When SiC6N4H8F6 in Cmmm is calculated with r2SCAN+rVV10, the electron effective mass is 4.30 electron masses.
When La4SiO2 in R-3m, no. 166 is calculated with DFT (r2SCAN) (remark: the magnetic order is undecided), the largest atomic moment is 0.10 μB, the magnetisation is 0.07 T and the size of the spin polarisation at Fermi level is 2 %.
We ran DFT (r2SCAN) on the V-Co-Al compound VCo5Al4 in P4/mmm, no. 123 and found that its field gradient Vzz (V) is 2.22 ×10²¹ V/m², its field gradient's asymmetry (V) is 0.22, its quadrupole coupling size (V) is 2.80 MHz and its highest NQR line (V) is 0.596 MHz.
When Au2SeBr6 in C2/c is calculated with r2SCAN+rVV10, the nearest neighbours (Se–Br) is 2.39 Å and the nearest neighbours (Au–Br) is 2.44 Å.
We ran DFT (r2SCAN) on TiV3N4 in Pm-3m and found that its formation energy is -1.43 eV per atom.
When the La-Pt-Zn compound La8PtZn2 in C2/m, no. 12 is calculated with DFT (r2SCAN), the elastic constant (C11) is 55.0 GPa, the elastic constant (C12) is 32.7 GPa, the elastic constant (C13) is 29.0 GPa, the elastic constant (C22) is 54.5 GPa, the elastic constant (C23) is 29.6 GPa and the elastic constant (C33) is 54.9 GPa.
We ran DFT (r2SCAN) on MgAs3P in Pc and found that its formation energy is -0.31 eV per atom.
When the (110) facet of Ga8SbAs7 in F-43m, no. 216 (outermost layer Ga4As4, subsurface Ga4SbAs3 and, on the other side, outermost layer Ga4SbAs3, subsurface Ga4As4) is calculated with DFT (r2SCAN), the mean surface energy is 0.66 J/m² and the mean tensile surface stress averaged over directions is 0.6 N/m.
We ran r2SCAN+rVV10 on TiSi2(010) [Cmcm] on hexagonal C(0001) and found that its work of separation is 0.805 J/m², its shortest distance across is 2.36 Å and its contact potential is -0.335 eV.
Experimentally, WSi2 (I4/mmm) has a formation enthalpy of -91.8 kJ/mol, or -0.317 eV/atom. We ran DFT (r2SCAN) on WSi2 (tungsten disilicide) in C222, no. 21 and found that its formation energy is -0.27 eV per atom.
We ran hybrid DFT (HSE06) on Ca2Ti2SnO8 (calcium titanium tin oxide) in C2/m, no. 12 and found that its theoretical band gap is 4.65 eV.
When the Co-Pd-Zn compound CoPdZn2 in P4/mmm, no. 123 is calculated with DFT (r2SCAN), the Curie temperature is 398 K, the mean field temperature is 509 K, the Curie Weiss temperature is 509 K and the magnon bandwidth is 267 meV.
We ran r2SCAN+rVV10 on KHgPuSe3 (potassium mercury plutonium selenide) in Cmcm, no. 63 and found that its magnetic moment is 0.83 μB per atom.
When K3LaU2Se6 (potassium lanthanum uranium selenide) in C2/m, no. 12 is calculated with r2SCAN+rVV10, the nearest neighbours (U–Se) is 2.97 Å, the nearest neighbours (La–Se) is 3.02 Å and the nearest neighbours (K–Se) is 3.28 Å.
We ran r2SCAN with HSE06 band edges on samarium on the aluminum site in sillimanite (Al2SiO5) (site 4c at 0.15 0.25 0.36, in the growth that favours it most) and found that its formation energy with Fermi level at valence band top (charge +1) is 1.54 eV, its formation energy with Fermi level at valence band top (charge 0) is 3.02 eV, its formation energy with Fermi level at valence band top (charge -1) is 10.10 eV and its formation energy with Fermi level at valence band top (charge -2) is 16.69 eV.
We ran DFT (r2SCAN) on the Cr-Co compound CrCo7 in P-6m2, no. 187 and found that its interband ε2 (3 eV) is 17 and its interband ε2 (5 eV) is 5.5.
Measurements on ZrO2 (P21/c) find a volume of 11.70 Å³/atom (diffraction). When ZrO2 in C2/m is calculated with hybrid DFT (HSE06), the volume is 14.7 Å³ per atom.
When BiCuMo2O8 (bismuth copper molybdenum oxide) in P1, no. 1 is calculated with DFT (r2SCAN) (remark: signs depend on the cell's orientation), the Pockels coefficient (r11) is 12.1 pm/V, the Pockels coefficient (r23) is 8.77 pm/V, the Pockels coefficient (r21) is 5.66 pm/V, the Pockels coefficient (r13) is 4.59 pm/V, the Pockels coefficient (r61) is -4.44 pm/V and the Pockels coefficient (r22) is 4.12 pm/V.
We ran DD-RSH-CAM on silicon on the gallium site in Ga3AlO6 (gallium aluminum oxide) in R-3, no. 148 (site 6c at 0 0 0.07) and found that its transition level above valence band (+1/0) is 6.74 eV and its transition level below conduction band (+1/0) is 0.02 eV.
When InIrO4 in P21/c is calculated with DFT (r2SCAN), the mean on site force constant (In) is 253 N/m, the mean on site force constant (Ir) is 643 N/m and the mean on site force constant (O) is 240 N/m.
When the chalcopyrite CuBS2(101)/cubic Sc2O3(100) interface is calculated with r2SCAN+rVV10 with HSE06 band edges, the valence offset (film less substrate) is 2.11 eV and the conduction offset (film less substrate) is -0.834 eV.
When YRhSi2 (yttrium rhodium silicide) in R-3m, no. 166 is calculated with DFT (r2SCAN), the volume is 17.5 Å³ per atom.
We ran DFT (r2SCAN) on Hf3Ru5B2 (hafnium ruthenium boride) in P4/mbm, no. 127 and found that its mean Bader basin volume (Hf) is 12.5 Å³, its mean Bader basin volume (Ru) is 17.2 Å³ and its mean Bader basin volume (B) is 7.8 Å³.
We ran r2SCAN+rVV10 on ScGe2BiTe5 in P3m1, no. 156 (-3% biaxial strain in the (0001) plane) and found that its volume is 28.6 Å³ per atom.
When Ti5NbC3 (titanium niobium carbide) in C2/m, no. 12 is calculated with r2SCAN+rVV10, the formation energy is -0.72 eV per atom.
When the Sr-Mg-Sn compound SrMg2Sn2 in P2_1/m, no. 11 is calculated with DFT (r2SCAN), the states at Fermi level with spin-orbit coupling is 0.12 per eV per atom.
When the Nb-Fe-Pd-Sn compound Nb2FePdSn2 in I-42d, no. 122 is calculated with DFT (r2SCAN), the bulk modulus is 160 GPa.
When the Pt-Cu-Au compound Pt4Cu4Au5 in I4/m, no. 87 is calculated with DFT (r2SCAN), the field gradient Vzz (Cu) is -0.87 ×10²¹ V/m², the field gradient's asymmetry (Cu) is 0.28, the quadrupole coupling size (Cu) is 4.61 MHz and the highest NQR line (Cu) is 2.33 MHz.
We ran r2SCAN, from the Fermi surface on ZrPd5Si (zirconium palladium silicide) in P4/mmm, no. 123 and found that its mean plasma frequency is 2.93 eV.
When trigonal SiO2(01-11) on rhombohedral GeTe(11-20) is calculated with r2SCAN+rVV10, the shortest distance across is 1.84 Å.
When MnCrSbF6 in C2/c is calculated with r2SCAN+U shifted to the HSE06 gap, the theoretical onset above band gap is 0.03 eV, the onset of direct absorption at 10 per μm is 3.86 eV, the direct absorption at 589 nm is 0.00 per μm and the efficiency of an ideal solar cell 0.5 μm thick by direct absorption is 11.1 %.
When LiFeSe4O10 in Pnc2, no. 30 is calculated with r2SCAN+U, the mean phonon frequency (Li) is 298 cm-1, the mean phonon frequency (Fe) is 230 cm-1, the mean phonon frequency (Se) is 247 cm-1 and the mean phonon frequency (O) is 416 cm-1.